DFT results

Within DD-r2SCANH, Ge$_{3}$H$_{12}$GaN in R3m is found to have a calculated lowest direct bandgap of 7.181 eV.
SrZrP$_{2}$O$_{8}$ in C2/m was studied in PBE0+SOC, where its calculated lowest direct bandgap equals 6.742 eV.
Within r2SCAN meta-GGA, Rb3KIn4Bi4H4 in R3m is found to have a calculated lowest direct bandgap of 0.241 eV.
Within PBE0, InAl$_{3}$P$_{2}$As$_{2}$ in Amm2 (+2.4% strain applied along the [100] axis) is found to have a calculated lowest direct bandgap of 2.783 eV.
TiBr$_{2}$Cl in Amm2 ((100) biaxial strain, ε = -0.5%) was studied in HSE06+D3, where its calculated lowest direct bandgap equals 1.705 eV, its strain energy equals 0.337 meV atom⁻¹ and its ⟨σ$_{∥}$⟩ (tension positive) equals -0.089 GPa.
Within HSE06 hybrid DFT, germanium dioxide in Pna2$_{1}$ is found to have a calculated lowest direct bandgap of 5.793 eV. In the lab, GeO2 (rutile, P42/mnm) shows a band gap of 4.68 eV.
Within HSE06 hybrid DFT, zircon-type lanthanum vanadate (-2% strain applied along the [100] axis) is found to have a calculated lowest direct bandgap of 4.573 eV.
Within optB86b-vdW, BeZn$_{4}$SSe$_{4}$ in R3m is found to have a calculated lowest direct bandgap of 1.616 eV.
A sheet of GeP in R-3m (2 layers) was studied in HSE06+D3(BJ), where its calculated lowest direct bandgap equals 2.345 eV. Measurements on bulk GeP (C2/m) find a band gap of 0.9 eV.
PdPtSn$_{2}$S$_{6}$ in Cm was studied in HSE06 hybrid DFT, where its calculated lowest direct bandgap equals 2.328 eV.
Within HSE06 hybrid DFT, Hf$_{2}$PbGeO$_{8}$ in Cmmm is found to have a calculated lowest direct bandgap of 2.509 eV.
In3Al2AsSb4 in R3m (-1.5% biaxial strain in the (0001) plane, other dimensions held) was studied in B1WC, where its calculated lowest direct bandgap equals 0.452 eV.
Sr2HfPtO6 in C2/m (at 10 GPa) was studied in HSE06 hybrid DFT, where its calculated lowest direct bandgap equals 3.802 eV.
Within vdW-DF-C09, spinel ZnGa2O4 in Fd-3m is found to have a calculated lowest direct bandgap of 2.673 eV.
Na2TlPSe4 in I-42m (at 2 GPa) was studied in DFT-LDA, where its calculated lowest direct bandgap equals 1.813 eV.
ilmenite-type MgGeO3 in R-3 (-1.5% biaxial strain in the (10-10) plane) was studied in rev-vdW-DF2, where its calculated lowest direct bandgap equals 4.425 eV. In experiments on unstrained MgGeO3 (Pbca), the optical gap is 5.68 eV (polycrystal, 295 K, diffuse reflectance).